{"formula": "Ca₂AuGa₇ intermetallic", "sg": "P4mm", "xc": "r2SCAN meta-GGA", "V/N [Å^3/atom]": 19.7}
{"formula": "BaUO2(PO4)F", "sg": "P21/c", "xc": "r2SCAN meta-GGA", "V/N [Å^3/atom]": 15.1, "experiment": "volume 14.86 Å³/atom (193 K, diffraction)"}
{"formula": "LaCu2Ag3", "sg": "P6/mmm", "xc": "DFT (PBEsol)", "V/N [Å^3/atom]": 18.4}
{"formula": "Sc3HfSi8", "sg": "Pmm2", "xc": "r2SCAN meta-GGA", "V/N [Å^3/atom]": 16.6}
{"formula": "Ga₃NO₃", "sg": "Pm", "xc": "r2SCAN meta-GGA", "V/N [Å^3/atom]": 12.8}
{"formula": "lanthanum aluminum oxide (La₃AlO₆)", "sg": "R-3", "case": "at 9 GPa", "xc": "CHGNet 0.3.0 (machine-learned potential)", "V/N [Å^3/atom]": 13.5}
{"formula": "BaMo₂O₁₆P₄", "sg": "P2₁/c", "xc": "r2SCAN+U", "V/N [Å^3/atom]": 13.3, "experiment": "volume 13.17 Å³/atom (diffraction)"}
{"formula": "lithium manganese tin oxide (Li₄Mn₃Sn₂O₉)", "sg": "P6₃cm", "xc": "r2SCAN+U", "V/N [Å^3/atom]": 11.0}
{"formula": "tantalum titanium silicide (TaTiSi)", "sg": "I4/mmm", "xc": "MS0", "V/N [Å^3/atom]": 15.5}
{"formula": "strontium ruthenium silicide (SrRu₂Si₂)", "sg": "Fddd", "xc": "r2SCAN meta-GGA", "V/N [Å^3/atom]": 19.3}
{"formula": "AsGaInN", "sg": "Pmn2₁", "xc": "DFT (PBEsol)", "V/N [Å^3/atom]": 18.6}
{"formula": "silver platinum selenide (Ag₄PtSe₃)", "sg": "P-3", "xc": "r2SCAN+rVV10", "V/N [Å^3/atom]": 19.8}
{"formula": "yttrium indium gallium nitride (YInGa₂N₄)", "sg": "P3m1", "xc": "WC", "V/N [Å^3/atom]": 14.2}
{"formula": "Pb7Bi4Se13", "sg": "C2/m", "xc": "HSE06+D3", "V/N [Å^3/atom]": 27.8, "experiment": "volume 28.43 Å³/atom (100 K, diffraction)"}
{"formula": "Mn9Co7", "sg": "Pm-3m", "xc": "r2SCAN meta-GGA", "V/N [Å^3/atom]": 11.8}
{"formula": "V₄MnCrAl₂ intermetallic", "sg": "P-4m2", "case": "1 + 1 superlattice", "xc": "r2SCAN meta-GGA", "V/N [Å^3/atom]": 12.8}